Calculated properties

Pm-3m Ca3SnO(110)/Fm-3m MgSe(100) heterostructure / r²SCAN+rVV10 with HSE06 band edges / valence band offset E_v(film) − E_v(substrate): 3.26 eV / conduction band offset E_c(film) − E_c(substrate): 0.97 eV
Pd2Cu2Sb (space group R-3m, No. 166) / DFT (r2SCAN) / V_zz(Pd): -4.70 ×10²¹ V/m² / Pd-site field-gradient asymmetry parameter: 0.00 / magnitude of the Pd quadrupole coupling constant: 74.9 MHz / highest Pd NQR frequency: 22.5 MHz / V_zz(Cu): 3.11 ×10²¹ V/m² / Cu-site field-gradient asymmetry parameter: 0.00
Ca2RuRh3Si4 (space group P-4m2, No. 115) / HSE12s / density of states N(E) averaged over approximately E_F ± 0.4 eV: 0.296 states/eV per atom
D022 TaAl3 (space group I4/mmm) / PBEsol+SOC / lowest zone-centre optic mode frequency (negative when imaginary): 162.8 1/cm
AuO(OH) (space group P-1, No. 2) / DFT (r2SCAN) / average QTAIM charge of Au: 1.26 e / average QTAIM charge of O: -0.96 e / average QTAIM charge of H: 0.65 e
PtCd5 (space group Cmmm, No. 65) / DFT (PBEsol) (remark: without LO-TO splitting) / highest optical phonon frequency at Γ: 151 1/cm
Cu / vdW-DF-cx / shear modulus of a randomly oriented polycrystal: 57.0 GPa / polycrystalline elastic modulus E: 153 GPa / effective isotropic Poisson ratio: 0.341 / c11: 199 GPa / c12: 140 GPa / c13: 140 GPa; vs experiment: shear modulus 46.4 GPa (polycrystal, 293 K, annealed electrolytic copper), Young's modulus 120 GPa (hard drawn), Poisson's ratio 0.343 (rolled), C11 169 GPa, C12 121.4 GPa (A1, single crystal, 298 K, adiabatic)
Mg4Pt2GaGe (space group P-4m2) / DFT (r2SCAN) / magnetic moment: 0.00 μ_B/atom
MgIn2N2 (space group R-3m) / GW (G0W0 from r²SCAN) / calculated min. direct gap: 1.05 eV / spectral weight of the quasiparticle peak at the VBM: 0.73 / Z(CBM): 0.77 / calculated band-gap energy (incl. SOC): 1.00 eV / calculated smallest same-k valence-to-conduction gap with SOC: 1.06 eV
BaNiRhGe2 (space group I-4m2) / DFT (r2SCAN) / Ba 5d partial density of states at the Fermi level per eV per Ba atom: 0.43 / Ni 3d partial density of states at the Fermi level per eV per Ni atom: 0.79 / Rh 4d partial density of states at the Fermi level per eV per Rh atom: 0.70 / Ge 4s partial density of states at the Fermi level per eV per Ge atom: 0.031 / Ge 4p partial density of states at the Fermi level per eV per Ge atom: 0.45
PbMnF4 (space group C2/c, No. 15) / r²SCAN+U / energy above the hull (EAH): 7 meV/atom / volumetric mass density: 6.41 g/cc / spin-orbit-corrected formation energy per atom: -2.693 eV/atom
Tl2MnSnCl6 (space group R-3) / hybrid DFT (HSE06) / calculated band-gap energy: 3.32 eV
Ti2Mn3Al (space group P63/mmc) / DFT (r2SCAN) / volumetric mass density: 5.44 g/cc
KCu(CO3)2 (space group R-3, No. 148) / DFT (r2SCAN) / hole eff. mass (ab plane): 2.7 m_e / m_h* (∥ c): 45 m_e
Ag2IrF7 (space group C2/c, No. 15) / DFT (r2SCAN) / m_e*: 4.70 m_e
R-3m Bi(01-12)/I-43d Cu15Si4(110) / r²SCAN+rVV10 / W_sep: 1.53 J m⁻² / shortest film–substrate distance: 2.55 Å / contact potential difference Φ(film) − Φ(substrate): -0.38 eV
TlBaYBr6 (space group P-31c) / r²SCAN+rVV10 / V_zz(Y): 0.37 ×10²¹ V/m² / Y-site field-gradient asymmetry parameter: 0.00 / V_zz(Br): 8.57 ×10²¹ V/m² / Br-site field-gradient asymmetry parameter: 0.96 / magnitude of the Br quadrupole coupling constant: 63.9 MHz / highest Br NQR frequency: 36.6 MHz
La3Pt2 (space group R-3, No. 148) / DFT (r2SCAN) / bulk modulus K: 64 GPa
Nb8Ga (space group Fmmm, No. 69) / DFT (r2SCAN) / ρλ product along the least favorable axis: 15.3 ×10⁻¹⁶ Ω m²
La2PtAu3Ga4 (space group P-4m2, No. 115) / DFT (r2SCAN) / reflectivity at 450 nm: 46 % / reflectivity at 550 nm: 59 % / reflectivity at 633 nm: 59 % / reflectivity at 650 nm: 60 %
Au2BiSb (space group Pmmn, No. 59) / r²SCAN+rVV10 / magnitude of the Sb quadrupole coupling constant: 42.2 MHz / highest Sb NQR frequency: 12.7 MHz
amorphous In48Ga32Sn20 oxide / r²SCAN+rVV10 (remark: a learned potential made the glass) / constant-volume specific heat (harmonic approximation, 500 K): 0.460 J/g·K / constant-volume specific heat (harmonic approximation, 600 K): 0.474 J/g·K
1T-HfSe2, [1-100]–[0001] shear strain: +3% / PBE0 / calculated band-gap energy: 1.79 eV; vs experiment: HfSe2 (P-3m1): band gap 1.13 eV (n-type)
BeMn2F6 (space group Pnma, No. 62) / r²SCAN+U / volumetric mass density: 3.87 g/cc / energy relative to competing phases: 24 meV/atom